First-principles data

Measurements on AgAlSe2 (I-42d) find a band gap of 2.55 eV. r²SCANh gives chalcopyrite AgAlSe2 [I-42d] a calculated width of the largest electronic gap close to EF of 2.413 eV and a calculated gap between the highest occupied and lowest unoccupied levels of 2.413 eV.
r²SCAN+DMFT at 600 K with U = 5.1 eV and a fixed double counting, paramagnetic gives intermetallic MnPd4Ag [P4/mmm, no. 123] (u: 5.1, double counting: fixed, bands: r2scan, kelvin: 600) a gap in the paramagnetic DMFT spectral function of 0.0 eV, a maximum single-axis long-lived local moment of the paramagnetic phase from DMFT of 4.16 μ_B and a largest DMFT instantaneous local moment m_inst along the spin quantisation axis of 4.24 μ_B.
MACE-MPA-0 (machine-learned potential) gives Sr2IrCd [Cm] (+1.5% biaxial strain in the (001) plane) a frequency of the lowest Γ-point optical mode (negative values denote imaginary frequencies) of 67.73 cm-1.
r²SCAN+rVV10 gives strontium magnesium indium iodide (SrMgIn2I6) [R3, no. 146] a calculated direct band gap of 3.24 eV and a calculated band-gap energy (incl. SOC) of 3.09 eV.
optB86b-vdW gives intermetallic Nb3Mn5Co3Ga [P3m1, no. 156] an average DOS within approximately ±0.4 eV of the Fermi level of 1.233 states/eV per atom.
PBEsol gives Hg2Mg3S4Se [I-4m2, no. 119] (remark: doubtful) a low-frequency dielectric constant of 10.9.
r2SCAN predicts that Na4ScSbO6 [C2] (at 600 K) has a lattice thermal conductivity (κl) along [100] of 2.9 W m⁻¹ K⁻¹, a κL along b of 2.7 W m⁻¹ K⁻¹ and a c-axis lattice thermal conductivity of 2.1 W m⁻¹ K⁻¹.
r²SCAN+rVV10 with HSE06 band edges predicts that BaS3 (101) (P-421m) grown on BaO2H2 (001) (P21/c) has a valence band discontinuity ΔEv (positive if higher in BaS3) of 2.24 eV and a conduction band discontinuity ΔEc (positive if higher in BaS3) of -1.78 eV.